At the r²SCAN level, orthorhombic NaNpO2(CO3) in Pmn21, orthorhombic shows an energy above the convex hull of 0.0 meV atom⁻¹, a cohesive energy of 5.87 eV/atom, a D_calc of 5.14 g/cm³ and a SOC-corrected formation energy of -2.466 eV/atom. Experiment gives it a formation enthalpy of -1886 kJ/mol, or -2.443 eV/atom (298.15 K, solution calorimetry in 1.00 M HCl). At the r2SCAN+rVV10 level, tetragonal K2SCl4 in I4/mmm, tetragonal shows an effective hole mass parallel to the ab plane of 6.2 m₀. According to HSE, a complex of a vacancy on the Si sublattice and C-site F in 4H-silicon carbide in P63mc, hexagonal (remark: v_Si can rearrange into a lower defect) has an association energy (p-type limit, EF = Ev, > 0 is attractive) of 2.92 eV, an association energy (EF = Ev + Eg/2, > 0 is attractive) of 4.13 eV and an association energy (neutral pair from neutral constituents, > 0 is attractive) of 5.55 eV. At the r²SCAN level, amorphous Ti60Zr40 (remark: a learned potential made the glass; some cells are partly ordered) shows a harmonic specific heat at 500 K of 0.374 J/(g K) and a harmonic specific heat at 600 K of 0.377 J/(g K). According to r2SCAN+U, triclinic Tl2Co(H2P2O7)2·2H2O in P-1, triclinic has a Weiss constant θ of -0.44 K. According to r²SCAN, Zr2CoRh in P21/m has a net spin moment of 0.00 μ_B/atom. At the r²SCAN level, KCu2Si2 in I4/mmm shows a volume of 17.5 Å³ per atom. According to LDA (VWN), orthorhombic Sc2RuP in Amm2, orthorhombic has an average DOS within approximately ±0.2 eV of the Fermi level of 0.620 states/eV per atom and an avg. Fermi velocity vF of 3.080 10⁵ m/s. At the r²SCAN level, orthorhombic Ca4Cu3In in Pmm2, orthorhombic shows an ε1 at 633 nm of -10 and an imaginary part of the relative permittivity at 633 nm of 8.9. According to r²SCAN, orthorhombic Ti5Si2P2 in Cmce, orthorhombic has a reflectivity for light of wavelength 450 nm of 43 %, a reflectivity for light of wavelength 550 nm of 44 %, a reflectivity for light of wavelength 633 nm of 47 % and a reflectivity for light of wavelength 650 nm of 48 %. At the r²SCAN level, a (11-20) slab of trigonal LaTiNi2Ge2 in P-3m1, trigonal (film 4.1 angstroms in thickness) shows a mean nearest-neighbor separation of 2.455 Å, a z_max − z_min of the slab's atomic positions of 2.197 Å and a separation of the closest pair of atoms of 2.289 Å. At the r²SCAN level, LiLa2RuO6 in P21/c shows a principal EFG component Vzz at the Li site of -0.042 ×10²¹ V/m², a lithium electric field gradient (EFG) asymmetry parameter of 0.55, a magnitude of CQ(Li) of 0.041 MHz, a highest nuclear quadrupole resonance frequency of lithium of 0.022 MHz, a principal EFG component Vzz at the La site of -10.2 ×10²¹ V/m² and a lanthanum electric field gradient (EFG) asymmetry parameter of 0.55.